First-principles data

GGA-PBE run on TaIrCo2 (P4/mmm) finished: softest optical mode frequency at q = 0 (negative if unstable) = 122.9 cm⁻¹
GGA-PBEsol run on w-BN (P63mc), +2.25% shear strain between [11-20] and [0001] finished: softest optical mode frequency at q = 0 (negative if unstable) = 467.9 cm⁻¹, κl,avg (300 K) = 705.9 W/(m K), in-plane (⊥ c) lattice thermal conductivity at 300 K = 721.4 W/(m K), lattice thermal conductivity κL along c at 300 K = 674.9 W/(m K), directionally averaged lattice thermal conductivity at 300 K without isotope scattering = 1304 W/(m K); vs experiment: unstrained BN (cubic, F-43m): thermal conductivity 6 W/(cm K) (300 K); unstrained BN (hexagonal (α-BN), P63/mmc): thermal conductivity 2.9 W/(m K) (along c); unstrained BN (hexagonal, P63/mmc): thermal conductivity 400 W/(m K) (in the basal plane, 298 K, bulk, approximate)
GGA-PBEsol run on MoGeC2 (R3m) finished: softest optical mode frequency at q = 0 (negative if unstable) = 96.16 cm⁻¹
PET-OMat-S (machine-learned potential) run on beta1-Cu3Al (Fm-3m), (001) plane strained biaxially by +0.8% finished: softest optical mode frequency at q = 0 (negative if unstable) = 153.1 cm⁻¹
RPBE run on epsilon-TiH2 (I4/mmm) finished: softest optical mode frequency at q = 0 (negative if unstable) = 1059 cm⁻¹
MACE-MPA-0 (machine-learned potential) run on ZrTaCSi (R3m) finished: softest optical mode frequency at q = 0 (negative if unstable) = 100.2 cm⁻¹
GGA-PBEsol run on Mg3Sb2 (P-3m1), -2% uniaxial strain along [11-20] finished: softest optical mode frequency at q = 0 (negative if unstable) = 75.05 cm⁻¹
PET-MAD-S 1.6 (machine-learned potential) run on L12 Ni3Si, uniaxial ε_[111] = +1.6%, ε⊥ = 0 finished: softest optical mode frequency at q = 0 (negative if unstable) = 196.4 cm⁻¹
GGA-PBEsol run on rutile-type IrO2 finished: softest optical mode frequency at q = 0 (negative if unstable) = 177.3 cm⁻¹, phonon-limited basal-plane resistivity at 300 K = 6.947 μΩ·cm, e-ph resistivity at 300 K (I ∥ c) = 11.32 μΩ·cm, EPC constant λ = 0.156, electron MFP at 300 K = 16.30 nm; vs experiment: resistivity 28 μΩ cm (rutile, single crystal, in the basal plane, 300 K, resistivity), resistivity 49 μΩ cm (rutile, single crystal, along c, 300 K, resistivity)
GGA-PBEsol run on Al2NP (Pmc21) finished: softest optical mode frequency at q = 0 (negative if unstable) = 130.2 cm⁻¹
GGA-PBE run on CaPb3 (Pm-3m), in the LaPb3 lattice finished: softest optical mode frequency at q = 0 (negative if unstable) = 32.73 cm⁻¹
GGA-PBEsol run on 2H-SiC (P63mc), +1.5% shear strain between [0001] and [11-20] finished: softest optical mode frequency at q = 0 (negative if unstable) = 255.7 cm⁻¹, κl,avg (300 K) = 481.8 W/(m K), in-plane (⊥ c) lattice thermal conductivity at 300 K = 501.4 W/(m K), lattice thermal conductivity κL along c at 300 K = 442.6 W/(m K), directionally averaged lattice thermal conductivity at 300 K without isotope scattering = 542.4 W/(m K); vs experiment: unstrained SiC (4H, P63mc): thermal conductivity 345 W/(m K) (single crystal, along c, 300 K, semi-insulating); unstrained SiC (hexagonal α, P63mc): thermal conductivity 490 W/(m K) (single crystal, in the basal plane, 298 K); unstrained SiC (phase not stated): thermal conductivity 4.9 W/(cm K) (300 K)
GGA-PBEsol run on In2BAsSb2 (I-4m2) finished: softest optical mode frequency at q = 0 (negative if unstable) = 29.10 cm⁻¹
GGA-PBEsol run on GaAl2P2As (I-4m2) finished: softest optical mode frequency at q = 0 (negative if unstable) = 90.62 cm⁻¹, average high-frequency dielectric constant = 9.565, κl,avg (300 K) = 37.52 W/(m K), in-plane (⊥ c) lattice thermal conductivity at 300 K = 42.15 W/(m K), directionally averaged lattice thermal conductivity at 300 K without isotope scattering = 38.27 W/(m K), n_avg (long-wavelength limit, mean over directions) = 3.093
PET-OMat-S (machine-learned potential) run on TaNbI8 (P422) (remark: doubtful: it relaxed to a cell whose proportions differ from the given one's by over 8%) finished: softest optical mode frequency at q = 0 (negative if unstable) = -88.33 cm⁻¹
GGA-PBEsol run on galena (PbS) (Fm-3m), (111) plane strained biaxially by -1.5% finished: softest optical mode frequency at q = 0 (negative if unstable) = 70.78 cm⁻¹
GFN1-xTB (tight binding) run on rock salt TiC (Fm-3m), (110) plane strained biaxially by +1.6% finished: softest optical mode frequency at q = 0 (negative if unstable) = 333.0 cm⁻¹
GGA-PBEsol run on α-Li2O, (001) plane strained biaxially by +2% finished: softest optical mode frequency at q = 0 (negative if unstable) = 413.7 cm⁻¹
GGA-PBEsol run on ordered Sc0.5In0.5N (R-3m) finished: softest optical mode frequency at q = 0 (negative if unstable) = 133.2 cm⁻¹, average high-frequency dielectric constant = 9.093, mean linear thermal expansivity at 300 K = 9.219 ppm/°C, CTE perpendicular to c at 300 K = 8.977 ppm/°C, linear thermal expansivity along c at 300 K = 9.702 ppm/°C, heat-capacity-weighted average of the mode Grüneisen parameters at 300 K = 1.925
MACE-MPA-0+D3(BJ) (machine-learned potential) run on aktashite (Cu6Hg3As4S12) finished: softest optical mode frequency at q = 0 (negative if unstable) = 35.11 cm⁻¹
r²SCAN run on ordered NbAs0.5P0.5 (P-6m2) finished: softest optical mode frequency at q = 0 (negative if unstable) = 206.0 cm⁻¹
GGA-PBEsol run on ReP2 (P63/mmc) finished: softest optical mode frequency at q = 0 (negative if unstable) = 103.8 cm⁻¹
GGA-PBEsol run on Ta2CuAl5 (P4/mmm) finished: softest optical mode frequency at q = 0 (negative if unstable) = 38.59 cm⁻¹
PET-MAD-S 1.6 (machine-learned potential) run on SbCuS2 (P3m1) finished: softest optical mode frequency at q = 0 (negative if unstable) = 37.17 cm⁻¹